| compound | symmetry | system | theory | remark | highest optical phonon frequency at Γ [cm⁻¹] | measured |
|---|---|---|---|---|---|---|
| C28H22O2S4 | P21/c | - | rVV10 | without LO-TO splitting | 3158 | - |
| NiGeN$_2$ | P6$_3$/mmc, #194 | - | DFT (PBEsol) | without LO-TO splitting | 691 | - |
| Tl$_2$B$_2$Se$_7$ | C2/c, #15 | - | r2SCAN+rVV10 | without LO-TO splitting | 657 | - |
| AuGaTe$_2$ | I$\bar{4}$2d, #122 | using the AgGaTe$_2$ cell parameters | PET-OMat-S (machine-learned potential) | without LO-TO splitting | 177 | - |
| Sr2RuCdO6 | C2/m | - | r2SCAN meta-GGA | without LO-TO splitting | 729 | - |
| In4PN2Sb | Pm | - | SevenNet-0 (machine-learned potential) | doubtful: it relaxed to a cell whose proportions differ from the given one's by over 8%; without LO-TO splitting | 438 | - |
| Sr$_2$ZrPdO$_6$ | Fm$\bar{3}$m, #225 | - | DFT (PBEsol) | without LO-TO splitting | 813 | - |
| CuAsTe | P-3m1 | - | DFT-LDA | without LO-TO splitting | 253 | - |
| AgNCO | P2$_1$/m, #11 | (001)-plane biaxial strain: +1% | HSE06+D3 | without LO-TO splitting | 2300 | unstrained AgNCO (P21/m): highest zone-centre phonon = 2152 cm⁻¹ (powder, FT-IR absorption) |
| Au$_2$Pb | Fd$\bar{3}$m, #227 | -1.5% (001) biaxial strain, out-of-plane dimension fixed | DFT (PBEsol) | without LO-TO splitting | 200 | - |
| YLuV$_2$Se$_8$ | I$\bar{4}$, #82 | (001)-plane biaxial strain: +1.5% | DFT (PBEsol) | without LO-TO splitting | 334 | - |
| ordered WS$_{1.25}$Se$_{0.75}$ | P3m1, #156 | - | GFN1-xTB (tight binding) | without LO-TO splitting | 444 | - |
| Mo$_2$Co$_2$PtNi | P4/mmm, #123 | - | PET-OMat-S (machine-learned potential) | without LO-TO splitting | 248 | - |
| CsHO | Cmc2$_1$, #36 | (001)-plane biaxial strain: -1.5% | r2SCAN meta-GGA | without LO-TO splitting | 3617 | - |
| TiW2Pt2Al3 | P4mm | - | MACE-MPA-0 (machine-learned potential) | without LO-TO splitting | 310 | - |
| ZrAg2In | F-43m | - | PET-OMAD-S (machine-learned potential) | without LO-TO splitting | 181 | - |
| Ba$_2$GaNbO$_6$ | Fm$\bar{3}$m, #225 | (111)-plane biaxial strain: -3% | DFT (PBEsol) | without LO-TO splitting | 814 | - |
| rock-salt yttrium(III) nitride | Fm$\bar{3}$m, #225 | (110)-plane biaxial strain: +1.6% | DFT (PBEsol) | without LO-TO splitting | 195 | - |
| Sc$_2$HfZrN$_2$O$_4$ | C2, #5 | - | r2SCAN meta-GGA | without LO-TO splitting | 839 | - |
| CoMn2O4 | I41/amd | - | r2SCAN+U | without LO-TO splitting | 659 | - |
| Y$_2$MgVO$_6$ | P2$_1$/c, #14 | - | r2SCAN+U | without LO-TO splitting | 705 | - |
| germanium monophosphide (GeP) | R3m, #160 | - | r2SCAN+rVV10 | without LO-TO splitting | 379 | GeP (C2/m): highest zone-centre phonon = 375 cm⁻¹ (single crystal, polarised Raman) |
| TaVCu$_6$Zn$_4$ | I4/mmm, #139 | sheared by +1.2% between the [110] and [001] axes | PET-OMAD-S (machine-learned potential) | without LO-TO splitting | 259 | - |
| Ca2MgCo2 | Immm | - | PET-OMat-S (machine-learned potential) | without LO-TO splitting | 293 | - |
| barium molybdate(VI) (BaMoO$_4$) | Cmcm, #63 | - | DFT-LDA | without LO-TO splitting | 906 | BaMoO4 (I41/a): highest zone-centre phonon = 892 cm⁻¹ (spontaneous Raman) |
| K$_3$AgCr$_2$O$_8$ | P$\bar{3}$m1, #164 | - | r2SCAN meta-GGA | has imaginary modes; without LO-TO splitting | 982 | - |
| MoNiAl$_2$ | P4/mmm, #123 | - | SevenNet-l3i5 (machine-learned potential) | doubtful: it relaxed to a cell whose proportions differ from the given one's by over 8%; without LO-TO splitting | 360 | - |
| CsSnSb | P6$_3$mc, #186 | - | optPBE-vdW | without LO-TO splitting | 160 | - |
| MgGeB$_2$O$_6$ | C2/c, #15 | - | r2SCAN meta-GGA | without LO-TO splitting | 1152 | - |
| Sr$_2$Ni$_2$GaGe | P4mm, #99 | - | DFT (PBEsol) | without LO-TO splitting | 232 | - |
| CaHgBr$_2$ | R$\bar{3}$m, #166 | - | r2SCAN meta-GGA | without LO-TO splitting | 241 | - |
| Rb$_2$GeClBr$_3$ | Immm, #71 | - | BEEF-vdW | without LO-TO splitting | 115 | - |